DFT results

| Compound | Symmetry | System | experimental value | Theory | Result |
|---|---|---|---|---|---|
| 4H-germanium | - | biaxially strained by +3.6% in the (11-20) plane | unstrained Ge (Fd-3m): volume 22.63 Å³/atom (diffraction) | PET-MAD-S 1.6 (machine-learned potential) | average volume per atom 24.3 A^3/atom |
| Rb3K2AgBi2 | R-3m | - | - | revPBE0 | bulk modulus 12 GPa |